Calculated properties

When Al (Pa-3) is calculated with PET-OMAD-S (machine-learned potential), the volume is 16.9 Å³ per atom. As measured, Al (Fm-3m) has a volume of 16.41 Å³/atom (diffraction).
We ran r2SCAN on In1 Ni2 Sc2 (Cmmm) and found that its volume is 17.4 Å³ per atom.